Computed values

formula; space group; system; experiment; functional; atomic volume [Å³/atom]
Ni2AsI; R3m; under 1.5 GPa; -; r2SCAN+rVV10; 19
Cr4Ni; Fmmm; -; -; CHGNet 0.3.0 (machine-learned potential); 11
CaLa(PO4)F2; Cc; -; -; r²SCAN; 13
Mo3TaS7Te; Pm; -; -; rev-vdW-DF2; 19
BeHg2ZnTe4; R3m; -; -; HSE06; 30
Al4NP2As; Amm2; -; -; r²SCAN; 18
In2GaSe2S; P3m1; at 1.5 GPa; -; r2SCAN+D3(BJ); 26
Ca2Os2O7; Fd-3m; -; Ca2Os2O7 (Imma): volume = 12.22 Å³/atom (diffraction); r²SCAN; 12
NaTlMnI6; P312; -; -; r2SCAN+U+rVV10; 36
Ta5NbC3; P3m1; -; -; PBEsol; 14
La5IrSe4; I4/mmm; -; -; r²SCAN; 28
CoSn2; I4/mcm; -; volume = 18.42 Å³/atom (diffraction); MACE-MPA-0 (machine-learned potential); 19